When V2Rh3 (Immm) is calculated with r²SCAN, the modulus of rigidity (G) is 95.8 GPa, the modulus of elasticity in tension is 255 GPa, the Poisson's ratio ν is 0.33, the D_calc is 10.1 g/cm³, the incompressibility K is 251 GPa and the universal elastic anisotropy index is 0.96.
When VMo5Ge2 (P-4m2) is calculated with r²SCAN, the modulus of rigidity (G) is 130 GPa, the modulus of elasticity in tension is 330 GPa, the Poisson's ratio ν is 0.28, the D_calc is 9.53 g/cm³, the incompressibility K is 245 GPa and the universal elastic anisotropy index is 0.12.
When yuanjiangite (AuSn) is calculated with r²SCAN, the modulus of rigidity (G) is 23 GPa and the modulus of elasticity in tension is 64 GPa. Measurements on it find a Young's modulus of 87 GPa (nanoindentation).
We ran r²SCAN on CuCrZrS4 (P2/m) and found that its modulus of rigidity (G) is 32.4 GPa, its modulus of elasticity in tension is 84.7 GPa, its Poisson's ratio ν is 0.31, its D_calc is 4.34 g/cm³, its incompressibility K is 70.4 GPa and its universal elastic anisotropy index is 2.5.
We ran r²SCAN on Ca2RhCu3 (R-3m) and found that its modulus of rigidity (G) is 37.1 GPa, its modulus of elasticity in tension is 97.8 GPa, its Poisson's ratio ν is 0.32, its D_calc is 6.15 g/cm³, its incompressibility K is 89.6 GPa and its universal elastic anisotropy index is 0.37.
We ran r²SCAN on Zr2TiNi4As4 (Pm) and found that its modulus of rigidity (G) is 67.7 GPa, its modulus of elasticity in tension is 176 GPa, its Poisson's ratio ν is 0.30, its D_calc is 7.38 g/cm³, its incompressibility K is 144 GPa and its universal elastic anisotropy index is 0.09.
We ran r²SCAN on Ti2GaC (R3m) and found that its modulus of rigidity (G) is 112 GPa, its modulus of elasticity in tension is 269 GPa, its Poisson's ratio ν is 0.20, its D_calc is 5.40 g/cm³, its incompressibility K is 148 GPa and its universal elastic anisotropy index is 0.07.
When Sc4SiSe2 (Cmcm) is calculated with r²SCAN, the modulus of rigidity (G) is 39.9 GPa, the modulus of elasticity in tension is 103 GPa, the Poisson's ratio ν is 0.29, the D_calc is 4.12 g/cm³, the incompressibility K is 83.3 GPa and the universal elastic anisotropy index is 0.50.
We ran r²SCAN on TlSmMo2O8 (P4/nnc) and found that its modulus of rigidity (G) is 31.4 GPa, its modulus of elasticity in tension is 79.2 GPa, its Poisson's ratio ν is 0.26, its D_calc is 6.03 g/cm³, its incompressibility K is 54.0 GPa and its universal elastic anisotropy index is 0.36.
When BaZnMnF7 (P2_1/c) is calculated with r²SCAN+U, the modulus of rigidity (G) is 27.2 GPa, the modulus of elasticity in tension is 71.2 GPa, the Poisson's ratio ν is 0.31, the D_calc is 4.89 g/cm³, the incompressibility K is 61.6 GPa and the universal elastic anisotropy index is 0.54.